Computed values

Measurements on RhGa (Pm-3m) find a volume of 13.55 Å³/atom (diffraction). B2 RhGa (space group Pm-3m) was studied in revTPSS, where its V/N equals 13.4 Å³/atom.